scheelite-type calcium selenate by hybrid DFT (HSE06) -> theoretical Eg 5.78 eV
HfNi2Cu [I4/mmm] by hybrid DFT (HSE06) -> theoretical Eg 0.00 eV
CaFe2O4 [Fd-3m] by hybrid DFT (HSE06) -> theoretical Eg 3.43 eV [observed: CaFe2O4 (orthorhombic, Pnma): band gap 1.9 eV]
Mn2CoAl intermetallic [P4mm], (110)-oriented surface, 4.0-Å-thick slab by hybrid DFT (HSE06) -> theoretical Eg 0.00 eV
CH4AgClN2S [Pbca] by r2SCAN+rVV10 -> theoretical Eg 3.07 eV
Cu3SeI [P1] by hybrid DFT (HSE06) -> theoretical Eg 1.28 eV
Ni8Pt2Sn intermetallic [C2/m] by DFT (r2SCAN) -> theoretical Eg 0.00 eV
ZrGaAl2 intermetallic [I4/mmm] by DFT-PBEsol -> theoretical Eg 0.00 eV
1T-PtSe2 [P-3m1], sheet, 2 layers by DFT (LDA) (remark: doubtful: the gap is so narrow that the bands may be crossed or inverted) -> theoretical Eg 0.11 eV [observed: PtSe2 (1T bilayer, P-3m1): band gap 0.62 eV (few layers, film, 2 layers, scanning tunneling spectroscopy)]
Ba2Ag4SnGe3 (barium silver tin germanide) [P-4m2] by hybrid DFT (HSE06) -> theoretical Eg 0.00 eV
tetradymite-type Sb2Te2Se by vdW-DF3-opt2 -> theoretical Eg 0.00 eV [observed: band gap 0.34 eV (296 K, optical transmission)]
Cu4Se3S [P63/mmc] by r2SCAN+rVV10 -> theoretical Eg 0.00 eV
Sc4In2CN [P-3m1] by hybrid DFT (HSE06) -> theoretical Eg 0.00 eV
HfxNb1−xO2 (x = 0.875) [P21/c], random solid solution by hybrid DFT (HSE06) -> theoretical Eg 1.91 eV
In2Ga4Te3SSe2 [Cm] by HISS -> theoretical Eg 2.11 eV
RbKAgF4 (rubidium potassium silver fluoride) [Cmcm] by hybrid DFT (HSE06) -> theoretical Eg 1.07 eV
Rb2NaAmCl6 [C2/m] by hybrid DFT (HSE06) -> theoretical Eg 3.10 eV
Hf3SiO8 [I-42m] by hybrid DFT (HSE06) -> theoretical Eg 6.31 eV
RbKMnCl6 (rubidium potassium manganese chloride) [P312] by hybrid DFT (HSE06) -> theoretical Eg 2.33 eV
Mn3FeS6 (manganese iron sulfide) [R-3] by DFT (r2SCAN) -> theoretical Eg 0.00 eV
Be6GeO8 [P-42m] by hybrid DFT (HSE06) -> theoretical Eg 6.87 eV
rhombohedral CsGeBr3 [R3m], on the r2SCAN+rVV10 structure by hybrid DFT (HSE06) -> theoretical Eg 1.51 eV
BaNi3Sn2 intermetallic [P63/mmc] by hybrid DFT (HSE06) -> theoretical Eg 0.00 eV
Cs3Pm2HoS6 [C2/m] by r2SCAN+rVV10 (remark: 4f levels left out) -> theoretical Eg 2.39 eV